RuIn3Na4O8 in R-3m by r²SCAN -> valence band edge splitting ΔEv between spin channels 0.39 eV, energy separation between the spin-up and spin-down conduction band minima 0.58 eV
Sn4Pt3IrCa2 in P-4m2 by r²SCAN -> lightness in the CIE L*a*b* color space 82, CIE 1976 a* coordinate -3, CIELAB b* (+ yellow, − blue) 19, CIELAB chroma C* 19
AlAg2Sr8 in Cm by r²SCAN -> shortest Sr–Ag bond length 3.32 Å, shortest Sr–Al bond length 3.47 Å
TiNaS2 in P-3m1 by BLYP (remark: doubtful: it includes the strain energy of another functional's geometry) -> ΔHf -1.5 eV/atom
Th3Ce3O11 in Pm by r2SCAN+U -> mean Bader charge on cerium atoms 2.22 e, mean Bader charge on thorium atoms 2.77 e, mean Bader charge on oxygen atoms -1.36 e
CaScO5As in C2/c by r²SCAN -> frequency of the highest polar LO mode 889 1/cm
Fe2BiYO6 in R3 by r2SCAN+U and HSE06 (remark: signs depend on the cell's orientation) -> e11 coefficient 0.46 C m⁻², e14 coefficient -0.19 C m⁻², e15 coefficient 1.14 C m⁻², e22 coefficient 0.25 C m⁻², e31 coefficient 1.40 C m⁻², e33 coefficient 2.79 C m⁻²
IrSrGe in P213 by r²SCAN -> interband ε2 at 0.5 eV 55, interband ε2 at 0.75 eV 16, interband ε2 at 1 eV 11, interband ε2 at 1.25 eV 9.7, interband ε2 at 1.5 eV 12, interband ε2 at 2 eV 19
In2AuEu in Cmcm by r²SCAN -> interband ε2 at 0.5 eV 47, interband ε2 at 0.75 eV 45, interband ε2 at 1 eV 38, interband ε2 at 1.25 eV 28, interband ε2 at 1.5 eV 24, interband ε2 at 2 eV 22
h-MgO by r²SCAN -> V/N 11 A^3/atom; vs experimental value: MgO (Fm-3m): volume = 9.31 Å³/atom (296 K, diffraction)
Cd8Te7Se in F-43m, V_Se^{×} defect, Se-rich by r2SCAN+rVV10 -> E_f (unrelaxed) 3.92 eV, variation of the total magnetic moment 0.0 Bohr magnetons
Ca11Al14O32 in C2, neutral Ca vacancy, site 2a at 0 0 0, Ca-rich by r²SCAN -> ΔEf 9.5 eV